Fe<sub>2</sub>Co<sub>2</sub>PtNi (10-10) surface (space group No. 164), thickness t = 14.0 Å | r²SCAN | surface energy: 2.32 J/m2
CaAuP (space group No. 194) | rSCAN | volume: 20.9 Å³/atom; vs experiment: volume 20.47 Å³/atom (diffraction)
LuAl (space group Pm-3m), -1.6% uniaxial strain along [001] | HSE06 | lowest optical phonon at the zone centre (negative if imaginary): 234.2 cm⁻¹
SrCaHf<sub>2</sub>O<sub>6</sub> (space group No. 44) | r²SCAN | electron Frohlich coupling: 3.02 | electron polaron binding: 192 meV | electron polaron mass: 1.4 m_e | hole Frohlich coupling: 3.66 | hole polaron binding: 236 meV
NiBr<sub>2</sub>(0001)/ZnO(10-10) | r2SCAN+rVV10 with HSE06 band edges | valence offset (film less substrate): -0.379 eV | conduction offset (film less substrate): 0.381 eV
NaMoSi<sub>2</sub>O<sub>6</sub> (space group No. 15) | r2SCAN+U | field gradient Vzz (Na): 1.28 ×10²¹ V/m² | field gradient's asymmetry (Na): 0.22 | quadrupole coupling size (Na): 3.21 MHz | highest NQR line (Na): 1.62 MHz | field gradient Vzz (Mo): -14.5 ×10²¹ V/m² | field gradient's asymmetry (Mo): 0.01
Pd4Ni (space group I4/mmm) | HSE06 (remark: doubtful: it includes the strain energy of another functional's geometry) | energy of formation: -0.16 eV/atom
BaZn<sub>2</sub>Sn<sub>2</sub> (space group No. 139) | r²SCAN | states at Fermi level with spin-orbit coupling: 0.23 per eV per atom
NdBO<sub>3</sub>(101)/SiO<sub>2</sub>(001) [P4<sub>1</sub>2<sub>1</sub>2] | r2SCAN+rVV10 with HSE06 band edges (remark: 4f levels left out) | valence offset (film less substrate): 0.45 eV | conduction offset (film less substrate): -0.68 eV
C8H10O4 (space group P-1) | r2SCAN+rVV10 | electron density of states mass: 4.3 m_e | effective density of conduction states at 300 K: 2.3e+20 per cm³ | distance to the next conduction band: 0.17 eV | hole mass: 31 m_e | hole density of states mass: 17 m_e | effective density of valence states at 300 K: 1.8e+21 per cm³
V3PO7 (space group R3m), (11-20) surface, 8.0 Å film | HISS | surface ionization energy: 6.75 eV
β-cesium monoantimonide | r2SCAN+rVV10 shifted to the HSE06 gap | refractive index at long wavelengths: 2.77 | electronic permittivity: 7.66 | refractive index at 589 nm: 3.26 | birefringence at long wavelengths: 0.580 | birefringence at 589 nm: 0.702 | onset of direct absorption at 1 per μm: 1.18 eV
La<sub>2</sub>SnO<sub>2</sub>Se<sub>3</sub> (space group No. 62) | HSE06 | calculated band gap: 2.04 eV
PbUO2(SeO3)2 (space group Pmc21) | r²SCAN | electrons per atom (filled shells, U 5f): 2.5 | band centre from the valence band top (filled shells, U 5f): -2.01 eV | electrons per atom (filled shells, Se 4p): 2.1 | band centre from the valence band top (filled shells, Se 4p): -4.66 eV | electrons per atom (filled shells, O 2p): 4.7 | band centre from the valence band top (filled shells, O 2p): -2.58 eV
NaAgPuS<sub>3</sub> (space group No. 11) | r²SCAN | net moment: 0.67 μB/atom
calcium magnesium silicide (space group No. 62) | r²SCAN | longitudinal speed of sound: 7.09 km/s | transverse speed of sound: 4.45 km/s | Debye temperature: 513 K
SrNb<sub>4</sub>O<sub>6</sub>(001)/InPS<sub>4</sub>(100) stack | r2SCAN+rVV10 with HSE06 band edges (remark: this method failed a lab check: a barrier's change between two metals on one substrate) | electron barrier: 1.97 eV | hole barrier: 1.50 eV
WBO4 (space group I-4) | OFR2 | density of states within about 0.4 eV of the Fermi level: 0.419 states/eV per atom
CaNbF<sub>6</sub> (space group No. 12) | r²SCAN | field gradient Vzz (Ca): 0.22 ×10²¹ V/m² | field gradient's asymmetry (Ca): 0.07 | quadrupole coupling size (Ca): 0.216 MHz | highest NQR line (Ca): 0.046 MHz | field gradient Vzz (Nb): -13.7 ×10²¹ V/m² | field gradient's asymmetry (Nb): 0.02
Ba<sub>3</sub>Ti<sub>3</sub>O<sub>8</sub> (space group No. 2) | r2SCAN+U | net moment: 0.00 μB/atom
Sr<sub>2</sub>CoB<sub>2</sub>O<sub>6</sub> (space group No. 12), +3% equibiaxial strain in (001), other strain components zero | HSE06 | net moment: 0.27 μB/atom
Y<sub>5</sub>SiBi<sub>2</sub> (space group No. 62) | r2SCAN+rVV10 | states at the Fermi level per eV per atom of its element (Y 4d): 0.97 | states at the Fermi level per eV per atom of its element (Si 3p): 0.16 | states at the Fermi level per eV per atom of its element (Bi 6s): 0.005 | states at the Fermi level per eV per atom of its element (Bi 6p): 0.066
barium cadmium tantalate (space group No. 164), V<sub>O</sub>, 6i, frac. coords. 0.18 0.82 0.69, growth conditions minimizing the defect's E<sub>form</sub> | r2SCAN with HSE06 band edges (remark: further charges may be stable) | formation energy with Fermi level at valence band top (charge +2): -4.80 eV | formation energy with Fermi level at valence band top (charge +1): -1.34 eV | formation energy with Fermi level at valence band top (charge 0): 2.00 eV | formation energy with Fermi level at valence band top (charge -1): 7.18 eV
Ce<sub>2</sub>OsPt<sub>3</sub>Si<sub>4</sub> (space group No. 115) | r²SCAN | sizes of spin moments (with spin-orbit coupling, Ce): 0.78 μB